With optB86b-vdW, we obtain for BiI3 [Cmcm] a calculated least direct gap of 1.85 eV. Measurements on BiI3 (R-3) find a smallest direct gap of 1.96 eV (single crystal, spectroscopic ellipsometry).
Calculations on HgCr2O4 [Fd-3m] with hybrid DFT (HSE06) yield a calculated least direct gap of 3.09 eV.
With DFT-PBEsol, we obtain for Li2CaSiO4 [I-42m] a calculated least direct gap of 5.84 eV.
Calculations on monoclinic CaB2O4 [C2/c] (non-spin-polarized) with r2SCAN+U yield a calculated least direct gap of 6.87 eV.
Calculations on cubic LaCs3Cl6 [Fm-3m] with r2SCAN0 yield a calculated least direct gap of 7.10 eV, a density of 2.85 g/cm³ and an energy above competing phases of 86 meV/atom.
With hybrid DFT (HSE06), we obtain for monoclinic SnCsCl3 a calculated least direct gap of 3.61 eV. As measured, it has an optical gap of 3.33 eV (at room temperature, by UV-visible absorption spectroscopy, on a powder).
Calculations on orthorhombic Li2KAs [Pmmn] with hybrid DFT (HSE06) yield a calculated least direct gap of 1.38 eV.
With hybrid DFT (HSE06), we obtain for tetragonal PdK2Rb2H4 [I4/mmm] a calculated least direct gap of 2.04 eV.